First-principles data

r2SCAN+rVV10, harmonic, at constant volume predicts that YCd2AsSe2 (P-3m1) has a r2SCAN harmonic phonon heat capacity at 298 K of 144.6 J/(mol K).
r2SCAN, harmonic, at constant volume predicts that the indium tungsten oxide In6WO12 (R-3) has a r2SCAN harmonic phonon heat capacity at 298 K of 372 J/(mol K).
r2SCAN+rVV10, harmonic, at constant volume gives the copper magnesium indium sulfide Cu2MgIn2S5 (C222_1) a r2SCAN harmonic phonon heat capacity at 298 K of 226 J/(mol K).
r2SCAN, harmonic, at constant volume predicts that Zr2Ru intermetallic (P4/mmm) has a r2SCAN harmonic phonon heat capacity at 298 K of 71.1 J/(mol K).
r2SCAN, harmonic, at constant volume gives the copper gallium aluminum sulfide Cu2GaAlS4 (I-4) a r2SCAN harmonic phonon heat capacity at 298 K of 176.0 J/(mol K).
r2SCAN, harmonic, at constant volume gives Mg2Ge3O8 (C2/m) a r2SCAN harmonic phonon heat capacity at 298 K of 228 J/(mol K).
r2SCAN, harmonic, at constant volume gives TaNi4Al3 intermetallic (R-3m) a r2SCAN harmonic phonon heat capacity at 298 K of 181.6 J/(mol K).
r2SCAN, harmonic, at constant volume predicts that Si3P4 (I-42m) has a r2SCAN harmonic phonon heat capacity at 298 K of 141.4 J/(mol K).
r2SCAN, harmonic, at constant volume gives Lu2(CN2)3 (lutetium carbodiimide) (R-3c) a r2SCAN harmonic phonon heat capacity at 298 K of 179 J/(mol K).
r2SCAN, harmonic, at constant volume predicts that Ag2MoO4 (Fd-3m) has a r2SCAN harmonic phonon heat capacity at 298 K of 142.8 J/(mol K). In experiments on it, the heat capacity is 146.2 J/(mol K) (298.15 K, low-temperature calorimetry).
r2SCAN, harmonic, at constant volume predicts that Ti2NbPd intermetallic (Fm-3m) has a r2SCAN harmonic phonon heat capacity at 298 K of 94.0 J/(mol K).
r2SCAN, harmonic, at constant volume gives calcite-type aluminum orthoborate (AlBO3) a r2SCAN harmonic phonon heat capacity at 298 K of 69.0 J/(mol K).
r2SCAN+rVV10, harmonic, at constant volume gives the silver copper iodide Ag7CuI8 (F-43m) (element: Ag) a r2SCAN harmonic phonon heat capacity at 298 K of 392 J/(mol K).
r2SCAN, harmonic, at constant volume predicts that GeS2 (Fd-3m) has a r2SCAN harmonic phonon heat capacity at 298 K of 67.2 J/(mol K). As measured, GeS2 (phase not stated) has a heat capacity of 15.702 cal/(mol K) (298 K).
r2SCAN, harmonic, at constant volume predicts that the nickel germanide Ni3Ge2 (P-6m2) has a r2SCAN harmonic phonon heat capacity at 298 K of 116.0 J/(mol K).
r2SCAN+rVV10, harmonic, at constant volume predicts that the calcium zinc telluride CaZn2Te3 (Cc) has a r2SCAN harmonic phonon heat capacity at 298 K of 144.6 J/(mol K).
r2SCAN, harmonic, at constant volume gives BaMgF4 (barium magnesium fluoride) (Cmc2_1) a r2SCAN harmonic phonon heat capacity at 298 K of 129.6 J/(mol K).
r2SCAN, harmonic, at constant volume predicts that MoBe3 intermetallic (Pm-3m) has a r2SCAN harmonic phonon heat capacity at 298 K of 69.6 J/(mol K).
r2SCAN, harmonic, at constant volume predicts that Sm2GeO5 (P2_1/c) has a r2SCAN harmonic phonon heat capacity at 298 K of 155.2 J/(mol K).
r2SCAN, harmonic, at constant volume predicts that the manganese nitride Mn3N (P6_322) has a r2SCAN harmonic phonon heat capacity at 298 K of 86.0 J/(mol K).
r2SCAN, harmonic, at constant volume predicts that the hafnium titanium nitride HfTi2N2 (Immm) has a r2SCAN harmonic phonon heat capacity at 298 K of 95.0 J/(mol K).
r2SCAN+rVV10, harmonic, at constant volume gives KZnAs (P4/nmm) a r2SCAN harmonic phonon heat capacity at 298 K of 72.0 J/(mol K).
r2SCAN, harmonic, at constant volume predicts that the calcium beryllium nitride CaBe2N2 (P4/mbm) has a r2SCAN harmonic phonon heat capacity at 298 K of 76.0 J/(mol K).
r2SCAN, harmonic, at constant volume predicts that the lithium lutetium oxide Li10Lu10O19 (C2) has a r2SCAN harmonic phonon heat capacity at 298 K of 800 J/(mol K).
r2SCAN, harmonic, at constant volume gives wurtzite magnesium selenide (MgSe) a r2SCAN harmonic phonon heat capacity at 298 K of 45.8 J/(mol K). In experiments on MgSe (rock salt, Fm-3m), the heat capacity is 47.98 J/(mol K) (298 K).
r2SCAN, harmonic, at constant volume predicts that Tb2Co2GeC (Immm) has a r2SCAN harmonic phonon heat capacity at 298 K of 131.4 J/(mol K).
r2SCAN, harmonic, at constant volume predicts that Sr2MgOsO6 (I4/m) has a r2SCAN harmonic phonon heat capacity at 298 K of 199 J/(mol K).
r2SCAN, harmonic, at constant volume predicts that Tb11CdAuGe8Si3O42 (C2/m) has a r2SCAN harmonic phonon heat capacity at 298 K of 1208 J/(mol K).
r2SCAN, harmonic, at constant volume predicts that MgO2 (magnesium peroxide) (Pnnm) has a r2SCAN harmonic phonon heat capacity at 298 K of 53.7 J/(mol K).
r2SCAN, harmonic, at constant volume predicts that Y3InN (Pm-3m) has a r2SCAN harmonic phonon heat capacity at 298 K of 114.5 J/(mol K).
r2SCAN+rVV10, harmonic, at constant volume predicts that ScWOs intermetallic (Cmcm) has a r2SCAN harmonic phonon heat capacity at 298 K of 70.8 J/(mol K).
r2SCAN, harmonic, at constant volume gives Ca3Al3NbSi2O14 (P321) a r2SCAN harmonic phonon heat capacity at 298 K of 393 J/(mol K).